Simulation summary

Q: What does HSE give for tetragonal Li4UO5 in I4/m?
A: The theoretical Eg (direct) is 4.10 eV.

Task: estimate the HSE result for orthorhombic BaTiS3 in C2221.
Answer: theoretical Eg (direct) 0.58 eV and volumetric mass density 4.03 g cm⁻³
When BaTiS3 (hexagonal, P63cm) is measured, the band gap is 0.3 eV (approximate value).

Q: What does r²SCAN give for monoclinic Ba2OsN4 in P21/m?
A: The theoretical Eg (direct) is 2.51 eV.

Task: estimate the HSE result for KSrTaO4 in P1.
Answer: theoretical Eg (direct) 5.29 eV and volumetric mass density 4.93 g cm⁻³

Q: What does HSE give for tetragonal Zn2TeI2 in I-4m2?
A: The theoretical Eg (direct) is 2.94 eV.

Task: estimate the r2SCAN+U result for monoclinic Li2Mn3NbO8 in C2/m.
Answer: theoretical Eg (direct) 0.82 eV

Task: estimate the r2SCANh result for trigonal Li2MgS2 in P-3m1.
Answer: theoretical Eg (direct) 4.99 eV, volumetric mass density 2.12 g cm⁻³ and signed distance to the hull of all other phases (positive above) 24 meV/atom

Task: estimate the r2SCANh result for orthorhombic SrNbO2N in I212121.
Answer: theoretical Eg (direct) 1.43 eV, volumetric mass density 5.77 g cm⁻³ and signed distance to the hull of all other phases (positive above) 19 meV/atom
As measured, SrNbO2N (alloy, I4/mcm) has a band gap of 1.9 eV (optical absorption edge).

Task: estimate the HSE result for chalcopyrite AgGaS2.
Answer: theoretical Eg (direct) 2.29 eV
In experiments on AgGaS2 (I-42d), the band gap is 2.55 eV (chalcopyrite).

Task: estimate the HSE result for NaSnN in P63mc.
Answer: theoretical Eg (direct) 2.25 eV

Q: What does HSE give for tetragonal K2TlVSe4 in I-42m?
A: The theoretical Eg (direct) is 2.15 eV.

Q: What does HSE give for rhombohedral NaBiTc2O6 in R32?
A: The theoretical Eg (direct) is 2.65 eV and the volumetric mass density is 7.43 g cm⁻³.

Q: What does HSE give for Cu2SiTe3 in Cc?
A: The theoretical Eg (direct) is 0.95 eV.

Task: estimate the r2SCAN+rVV10 result for monoclinic RbNaTiO3 in C2/c.
Answer: theoretical Eg (direct) 4.13 eV

Q: What does HSE give for orthorhombic BaAg2SnS4 in I222?
A: The theoretical Eg (direct) is 1.87 eV.

Q: What does r²SCAN give for KCuS2 in C2/c?
A: The theoretical Eg (direct) is 1.64 eV.